First-principles data

L12 CrPt3 [Pm-3m] by optB86b-vdW => spin contribution to the Cr magnetic moment 2.71 Bohr magnetons, spin contribution to the Pt magnetic moment 0.04 Bohr magnetons; vs measured: ordered moment 2.88 μB (for Cr, polarized neutron diffraction), ordered moment 0.27 μB (Cu3Au type, for Pt, ordered state)
TlCr5Se8 [C2/m] by PBE0 => spin contribution to the Cr magnetic moment 3.02 Bohr magnetons
CrCl2 [Pnnm] by r2SCAN0 => spin contribution to the Cr magnetic moment 3.48 Bohr magnetons; vs measured: ordered moment 3.86 μB (distorted rutile, for Cr)
K3Cr2P3S12 [P21/c, #14] by DFT-HSE06 (remark: it relaxed far from the starting structure) => spin contribution to the Cr magnetic moment 2.81 Bohr magnetons